DFT results

Rb2Li2CaZnSe4 [C222] by GAM => mean electronic dielectric constant ε_∞ 4.255, n_avg (long-wavelength limit, mean over directions) 2.063
Fe2Al13 [P-1, No. 2] by r2SCAN meta-GGA => elastic stiffness C45 -1.3 GPa, elastic stiffness C46 6.2 GPa, elastic stiffness C56 4.6 GPa
BaCu4TiO(PO4)4 [P4/nmm, No. 129] by HSE06 hybrid DFT => max. abs. magnetic moment per Cu atom (within atomic spheres) 0.77 μ_B; vs experiment: BaCu4TiO(PO4)4 (P4212): ordered moment 0.8 μB (for Cu, on each Cu site, at 1.5 K, by neutron diffraction, on a powder)
TlAgTeF6 [P3, No. 143] by r2SCAN meta-GGA => formation energy relative to the convex hull 57 meV per atom, cohesive energy per atom 3.32 eV atom⁻¹, theoretical density 5.97 g cm⁻³, formation energy E_f calculated with spin–orbit coupling (SOC) -1.898 eV atom⁻¹
TlYSeS [P6_3mc, No. 186] by r2SCAN+rVV10 shifted to the HSE06 gap => calculated E_onset − E_g 1.33 eV, direct absorption edge (α = 10 μm⁻¹) 3.59 eV, direct optical absorption coefficient α at λ = 589 nm 0.00 per μm, photovoltaic efficiency limit of a 0.5 μm film from direct optical transitions 1.5 %
B3 aluminium antimonide, (110) facet by the study of adsorption in HSE06+D4 (starting from r2SCAN's structures) => H* adsorption energy ΔE_ads (hybrid DFT, HSE06+D4) 0.48 eV
SrAg2TiS4 [I222, No. 23] by r2SCAN shifted to the HSE06 gap => calculated E_onset − E_g 0.01 eV, direct absorption edge (α = 10 μm⁻¹) 2.26 eV, direct optical absorption coefficient α at λ = 589 nm 6.3 per μm, photovoltaic efficiency limit of a 0.5 μm film from direct optical transitions 30.5 %
BaCuAs2 [Cmcm, No. 63], on the lattice of BaPdAs2 by DFT (PBEsol) => electronic DOS in a window of about ±0.2 eV centered on the Fermi energy 0.332 states/eV per atom
Li6MnS4 [P4_2/nmc, No. 137] by r2SCAN meta-GGA => ab-plane hole mass 5.7 m_0, hole effective mass along [001] 9.7 m_0
Co2GeO5 [C2/m, No. 12] by r2SCAN+U => theoretical density 5.79 g cm⁻³, energy above the convex hull of competing phases 177 meV per atom
BeHgZn2Te2Se2 [P1, No. 1] by r2SCAN meta-GGA => electron band mass 0.12 m_0
MgHf4SnC2 [P-6m2] by r2SCAN meta-GGA => n(C 2p) per atom summed over filled states 3.3, mean energy of the filled carbon 2p states measured from the Fermi level -3.74 eV